Table 3. Electron affinity of some elements
Element	EA (kJ/mol)
iron (Fe)	15
selenium (Se)	195
praseodymium (Pr)	11
rhodium (Rh)	110
niobium (Nb)	89
vanadium (V)	51
helium (He)	unbound
uranium (U)	30
thallium (Tl)	31
radon (Rn)	unbound